Calculated properties

Crystal; Symmetry; measured; Method; Remark; Result
Nb2Ru; No. 69; -; MACE-MPA-0 (machine-learned potential); -; highest Γ-point phonon frequency of the simulation cell 248.0 cm-1
Ba2AgAu2; No. 71; -; DFT-r2SCAN; -; "avg. Bader vol. (Ba) 28.2 Å3; avg. Bader vol. (Ag) 28.7 Å3; avg. Bader vol. (Au) 32.1 Å3"
Ga0.9Al0.1O1.5 in contact with GaN; -; -; DFT-r2SCAN; a learned potential made the glass; "gate insulator density ρ_ins 4.741 g cm⁻³; ε_inf (insulator) 3.278"
Y4ScSb5; I4/m; -; r²SCAN+rVV10; -; bulk modulus B 66 GPa
C11H15NO2; No. 4; -; r²SCAN+rVV10; -; "per-atom electron population of the occupied C(2p) states 2.8; carbon 2p band centre (filled states only, valence band top at zero) -5.43 eV; per-atom electron population of the occupied H(1s) states 0.6; hydrogen 1s band centre (filled states only, valence band top at zero) -6.10 eV; per-atom electron population of the occupied O(2p) states 4.7; oxygen 2p band centre (filled states only, valence band top at zero) -4.84 eV"
Y3Ga4Al7; No. 12; -; DFT-r2SCAN; -; "plasma energy ħω_p 3.69 eV; square root of the mean-square Fermi velocity 5.76 ×10⁵ m/s; ρλ 22.7 ×10⁻¹⁶ Ω m²; smallest principal plasma frequency 3.37 eV; largest principal value of ωp 4.00 eV; ρλ product along the best axis 20.1 ×10⁻¹⁶ Ω m²"
Sr2Cu2TeSF2; No. 99; -; DFT-r2SCAN; -; bulk modulus B 65 GPa
BeMnO2; I-42d; -; DFT-r2SCAN; not the ground state; "Hill shear modulus 64.06 GPa; VRH Young's modulus 170.1 GPa; c11 260.0 GPa; c12 132.9 GPa; c13 142.2 GPa; c33 167.7 GPa"
C7H4Br2Se; No. 11; -; r²SCAN+D3(BJ); doubtful; mh* (harmonic average over directions) 3.014 m0
Mg2Ru2Ge; No. 127; -; DFT-r2SCAN; -; average interband ε₂ between 800 and 2500 nm 17
KTi3Si2O(PO4)6; No. 163; -; r²SCAN+U; -; "Ti-3d N(EF) per eV per Ti atom 2.84; Si-3p N(EF) per eV per Si atom 0.001; P-3p N(EF) per eV per P atom 0.031; O-2p N(EF) per eV per O atom 0.057"
AgInHfS3; No. 63; -; DFT-r2SCAN; -; "44 component of the elastic stiffness tensor in Voigt notation 19.7 GPa; 55 component of the elastic stiffness tensor in Voigt notation 26.7 GPa; 66 component of the elastic stiffness tensor in Voigt notation 21.5 GPa"
Co4Cu3Pd; No. 187; -; DFT-PBEsol; -; net spin moment 0.88 μB/atom
HfCrC; No. 189; -; r²SCAN + SOC; -; "MAE/V -0.56 MJ/m³; magnetic anisotropy energy (MAE) -0.12 meV per magnetic atom; magnetization due to electron spin 0.49 T"
ZrMn4As2; P42/mnm; -; DFT-r2SCAN; -; "avg. Bader vol. (Zr) 15.4 Å3; avg. Bader vol. (Mn) 12.3 Å3; avg. Bader vol. (As) 20.1 Å3"
C12H18ClNO2; No. 4; -; r²SCAN+rVV10; -; "modulus of the chlorine nuclear quadrupole coupling e²Qq/h 6.04 MHz; highest-frequency Cl NQR line 3.17 MHz"
C14H12F12I2N2; P-1; volume 12.08 Å³/atom (90 K, diffraction); r²SCAN+rVV10; -; volume 11.4 A^3/atom
RbTl2MnCl6; No. 14; -; r²SCAN+U+rVV10; -; formation enthalpy -1.42 eV atom⁻¹
CsNpTe2; No. 194; -; r²SCAN+rVV10; -; "EFG tensor eigenvalue Vzz for Cs -9.73 ×10²¹ V/m²; EFG asymmetry parameter η at the Cs site 0.05; modulus of the cesium nuclear quadrupole coupling e²Qq/h 0.807 MHz; highest-frequency Cs NQR line 0.173 MHz; EFG tensor eigenvalue Vzz for Te -0.96 ×10²¹ V/m²; EFG asymmetry parameter η at the Te site 0.06"
YAg2InO4; No. 164; -; r²SCAN shifted to the HSE06 gap; -; "calculated absorption onset relative to the band gap 1.47 eV; E_onset (direct absorption, α = 10/μm) 4.74 eV; direct-transition absorption coefficient α(589 nm) 0.00 per μm; photovoltaic efficiency limit of a 0.5 μm film from direct optical transitions 1.1 %"
HgMn5Cl12; No. 12; -; r²SCAN+U+rVV10; -; "depth of the other spin channel's band edge below the valence band maximum 0.04 eV; energy of the other spin channel's band edge above the conduction band minimum 0.08 eV"
K3Mo2Br9; No. 176; -; DFT-HSE06; -; calculated minimum direct band gap 3.29 eV
Rb3GaF6; No. 2; -; DFT-r2SCAN; -; average electron effective mass 0.51 m0
Na3ReO5; No. 152; -; DFT-r2SCAN; without LO-TO splitting; highest-frequency Γ mode without LO–TO splitting 893 cm-1